[HSE06 hybrid DFT] Pd₂SrP₂ (P4/mmm): lowest optical-branch frequency at the BZ center (negative for an imaginary mode) = 101.0 cm⁻¹
[HSE06 hybrid DFT] alpha-divanadium pentoxide (Pmmn), (100) face, 3.5 Å thick layer: calculated direct band gap = 4.598 eV [observed: bulk V2O5 (Pmmn): smallest direct gap 2.3 eV (powder, diffuse reflectance)]
[HSE06 hybrid DFT] N₂H₈NaVF₆ (C2/m): calculated electronic band gap = 3.61 eV
[r2SCAN+rVV10] amorphous Al₂O₃-SiO₂-BaO (40.8 mol% Al₂O₃ and 9.9 mol% BaO, balance SiO₂) (remark: a learned potential made the glass): vibrational specific heat (harmonic, T = 100 K) = 0.235 J g⁻¹ K⁻¹, vibrational specific heat (harmonic, T = 150 K) = 0.376 J g⁻¹ K⁻¹, vibrational specific heat (harmonic, T = 200 K) = 0.498 J g⁻¹ K⁻¹, vibrational specific heat (harmonic, T = 250 K) = 0.599 J g⁻¹ K⁻¹, vibrational specific heat (harmonic, T = 300 K) = 0.681 J g⁻¹ K⁻¹, vibrational specific heat (harmonic, T = 400 K) = 0.799 J g⁻¹ K⁻¹
[PBEsol with spin–orbit coupling] SrPt3Al2 (P6/mmm): plasma frequency along the a axis = 2.8 eV, c-axis plasma frequency = 7.6 eV
[PET-OMat-S (machine-learned potential)] InZrHf (P4/nmm), biaxially strained by -3.6% in the (110) plane (remark: without LO-TO splitting): highest Γ-point phonon frequency = 214 cm⁻¹
[r2SCAN with spin–orbit coupling] AgZn2InTe4 (I-42m), electrons: (S²σ/τ)_max at T = 600 K subject to abs(S) ≥ 100 μV/K = 3.1 ×10¹⁰ W/(m K² s)
[DFT (PBEsol)] Zn₂IrGe (P6₃/mmc), (0001) face, 12.3 Å thick layer: calculated electronic band gap = 0.00 eV
[r2SCAN shifted to the HSE06 gap] ScHoO₂Se (P2₁/m) (remark: 4f levels left out): photon energy hν at the 1 per micron onset of direct absorption = 3.80 eV, calculated offset of the absorption onset above the band gap = 0.54 eV, photon energy hν at the 10 per micron onset of direct absorption = 4.36 eV, linear absorption coefficient (direct transitions, 589 nm) = 0.00 per μm, ideal solar cell efficiency η (thickness L = 0.5 μm, direct absorption) = 0.2 %
[PET-OMat-S (machine-learned potential)] FeIr₄ (R-3m): lowest optical-branch frequency at the BZ center (negative for an imaginary mode) = 63.32 cm⁻¹
[r2SCAN+rVV10] BiClF₈ (P-1): chlorine electric field gradient (Vzz) = -76.9 ×10²¹ V/m², ηQ(Cl) = 0.21, absolute value of the nuclear quadrupole coupling constant of chlorine = 152 MHz, position of the highest-frequency peak in the chlorine NQR spectrum = 76.6 MHz
[r2SCAN+rVV10] YSnTe (P4/nmm): ε2^inter(0.5 eV) = 22, ε2^inter(0.75 eV) = 15, ε2^inter(1 eV) = 8.3, ε2^inter(1.25 eV) = 10, ε2^inter(1.5 eV) = 12, ε2^inter(2 eV) = 5.2